IrSrGe3 (space group I4mm, No. 107) by r²SCAN → electron–phonon mass-enhancement parameter λ 0.43, relative contribution of the three lowest phonon branches to λ 31 %, superconducting Tc 0.40 K, anisotropic superconducting transition temperature 0.42 K, McMillan Tc 0.46 K, Tc (Allen-Dynes) 0.47 K
Zr2Pd3Cu (space group P4mm) by r²SCAN → electron–phonon mass-enhancement parameter λ 0.17, relative contribution of the three lowest phonon branches to λ 36 %, superconducting Tc 0.00 K, anisotropic superconducting transition temperature 0.00 K, renormalized Sommerfeld coefficient γ0(1 + λep) 5.0 mJ/(K² mol of formula units), D(EF) including both spins 0.30 per eV per atom
Ti4GeSi7 (space group P-1, No. 2) by GGA-PBEsol → electron–phonon mass-enhancement parameter λ 0.20, relative contribution of the three lowest phonon branches to λ 9 %, superconducting Tc 0.00 K, anisotropic superconducting transition temperature 0.00 K, renormalized Sommerfeld coefficient γ0(1 + λep) 9.0 mJ/(K² mol of formula units), D(EF) including both spins 0.26 per eV per atom
Au3Ag2 (space group I4/mmm, No. 139) by PBEsol+SOC → electron–phonon mass-enhancement parameter λ 0.16, relative contribution of the three lowest phonon branches to λ 30 %, superconducting Tc 0.00 K, anisotropic superconducting transition temperature 0.00 K, renormalized Sommerfeld coefficient γ0(1 + λep) 3.9 mJ/(K² mol of formula units), D(EF) including both spins 0.28 per eV per atom
Al3Ag5 (space group C2/m, No. 12) by r²SCAN → electron–phonon mass-enhancement parameter λ 0.28, relative contribution of the three lowest phonon branches to λ 25 %, superconducting Tc 0.00 K, anisotropic superconducting transition temperature 0.00 K, renormalized Sommerfeld coefficient γ0(1 + λep) 5.7 mJ/(K² mol of formula units), D(EF) including both spins 0.24 per eV per atom
InNa (space group Fd-3m, No. 227) by r²SCAN → electron–phonon mass-enhancement parameter λ 0.22, relative contribution of the three lowest phonon branches to λ 46 %, superconducting Tc 0.00 K, anisotropic superconducting transition temperature 0.00 K, renormalized Sommerfeld coefficient γ0(1 + λep) 0.92 mJ/(K² mol of formula units), D(EF) including both spins 0.16 per eV per atom
Ru2LaAs2 (space group I4/mmm, No. 139) by r²SCAN → electron–phonon mass-enhancement parameter λ 1.43, relative contribution of the three lowest phonon branches to λ 81 %, superconducting Tc 6.2 K, anisotropic superconducting transition temperature 6.8 K, McMillan Tc 6.1 K, Tc (Allen-Dynes) 6.8 K [measured: superconducting temperature = 7 K (the onset of the transition, by magnetic susceptibility, on a polycrystal)]
Sc3Ge7 (space group Cmmm, No. 65) by r²SCAN → electron–phonon mass-enhancement parameter λ 0.52, relative contribution of the three lowest phonon branches to λ 16 %, superconducting Tc 1.4 K, anisotropic superconducting transition temperature 1.5 K, McMillan Tc 1.6 K, Tc (Allen-Dynes) 1.6 K
Ta4GaC3 (space group P63/mmc) by r²SCAN → electron–phonon mass-enhancement parameter λ 0.48, relative contribution of the three lowest phonon branches to λ 10 %, superconducting Tc 1.2 K, anisotropic superconducting transition temperature 1.3 K, McMillan Tc 1.5 K, Tc (Allen-Dynes) 1.5 K
InNiEr (space group P-62m, No. 189) by r²SCAN → electron–phonon mass-enhancement parameter λ 0.55, relative contribution of the three lowest phonon branches to λ 28 %, SC transition temperature with 4f magnetism ignored 1.2 K, SC transition temperature including gap anisotropy in the absence of 4f moments 1.3 K, McMillan estimate of Tc with the 4f electrons treated as non-magnetic 1.4 K, superconducting transition temperature from the Allen–Dynes equation without 4f moments 1.4 K
rock-salt NbC (space group Fm-3m) by r²SCAN → electron–phonon mass-enhancement parameter λ 1.00, relative contribution of the three lowest phonon branches to λ 80 %, superconducting Tc 16 K, anisotropic superconducting transition temperature 17 K, McMillan Tc 17 K, Tc (Allen-Dynes) 18 K [measured: electron–phonon coupling constant = 0.61, superconducting temperature = 12 K (cubic, high density pressed powder, heated to 2600 C)]
Sb2AsTe (space group R-3m) by PBEsol+SOC → electron–phonon mass-enhancement parameter λ 1.09, relative contribution of the three lowest phonon branches to λ 33 %, superconducting Tc 6.6 K, anisotropic superconducting transition temperature 6.9 K, McMillan Tc 6.3 K, Tc (Allen-Dynes) 6.8 K
PtCu3 (space group Pm-3m) by r²SCAN → electron–phonon mass-enhancement parameter λ 0.13, relative contribution of the three lowest phonon branches to λ 37 %, superconducting Tc 0.00 K, anisotropic superconducting transition temperature 0.00 K, renormalized Sommerfeld coefficient γ0(1 + λep) 4.4 mJ/(K² mol of formula units), D(EF) including both spins 0.41 per eV per atom
Cu4Tb3Si4 (space group Immm, No. 71) by r²SCAN → electron–phonon mass-enhancement parameter λ 0.17, relative contribution of the three lowest phonon branches to λ 15 %, SC transition temperature with 4f magnetism ignored 0.00 K, SC transition temperature including gap anisotropy in the absence of 4f moments 0.00 K, renormalized Sommerfeld coefficient γ0(1 + λep) 6.0 mJ/(K² mol of formula units), D(EF) including both spins 0.20 per eV per atom
Rh2Th (space group P6_3/mmc, No. 194) by PBEsol+SOC → electron–phonon mass-enhancement parameter λ 0.23, relative contribution of the three lowest phonon branches to λ 34 %, superconducting Tc 0.00 K, anisotropic superconducting transition temperature 0.00 K, renormalized Sommerfeld coefficient γ0(1 + λep) 2.2 mJ/(K² mol of formula units), D(EF) including both spins 0.26 per eV per atom
SnZn5Nd2 (space group Cmcm, No. 63) by r²SCAN → electron–phonon mass-enhancement parameter λ 0.42, relative contribution of the three lowest phonon branches to λ 17 %, SC transition temperature with 4f magnetism ignored 0.29 K, SC transition temperature including gap anisotropy in the absence of 4f moments 0.31 K, McMillan estimate of Tc with the 4f electrons treated as non-magnetic 0.34 K, superconducting transition temperature from the Allen–Dynes equation without 4f moments 0.34 K
Ta4Nb (space group I4/m) by PBEsol+SOC → electron–phonon mass-enhancement parameter λ 1.00, relative contribution of the three lowest phonon branches to λ 30 %, superconducting Tc 8.9 K, anisotropic superconducting transition temperature 9.1 K, McMillan Tc 9.0 K, Tc (Allen-Dynes) 9.5 K [measured: Nb0.2Ta0.8 (alloy, Im-3m): superconducting temperature = 4.65 K]
Os2LaSi2 (space group I4/mmm, No. 139) by PBEsol+SOC → electron–phonon mass-enhancement parameter λ 0.29, relative contribution of the three lowest phonon branches to λ 33 %, superconducting Tc 0.00 K, anisotropic superconducting transition temperature 0.00 K, renormalized Sommerfeld coefficient γ0(1 + λep) 7.3 mJ/(K² mol of formula units), D(EF) including both spins 0.48 per eV per atom
Pd2ZrSi2 (space group I4/mmm, No. 139) by r²SCAN → electron–phonon mass-enhancement parameter λ 0.53, relative contribution of the three lowest phonon branches to λ 45 %, superconducting Tc 1.4 K, anisotropic superconducting transition temperature 1.6 K, McMillan Tc 1.6 K, Tc (Allen-Dynes) 1.6 K
CdTi2C MAX phase by r²SCAN → electron–phonon mass-enhancement parameter λ 0.23, relative contribution of the three lowest phonon branches to λ 18 %, superconducting Tc 0.00 K, anisotropic superconducting transition temperature 0.00 K, renormalized Sommerfeld coefficient γ0(1 + λep) 5.0 mJ/(K² mol of formula units), D(EF) including both spins 0.43 per eV per atom
Ga4Sr (space group I4/mmm, No. 139) by r²SCAN → electron–phonon mass-enhancement parameter λ 0.34, relative contribution of the three lowest phonon branches to λ 38 %, superconducting Tc 0.00 K, anisotropic superconducting transition temperature 0.00 K, renormalized Sommerfeld coefficient γ0(1 + λep) 2.7 mJ/(K² mol of formula units), D(EF) including both spins 0.17 per eV per atom
Pd5Au2In (space group I4/mmm) by r²SCAN → electron–phonon mass-enhancement parameter λ 0.16, relative contribution of the three lowest phonon branches to λ 32 %, superconducting Tc 0.00 K, anisotropic superconducting transition temperature 0.00 K, renormalized Sommerfeld coefficient γ0(1 + λep) 9.5 mJ/(K² mol of formula units), D(EF) including both spins 0.43 per eV per atom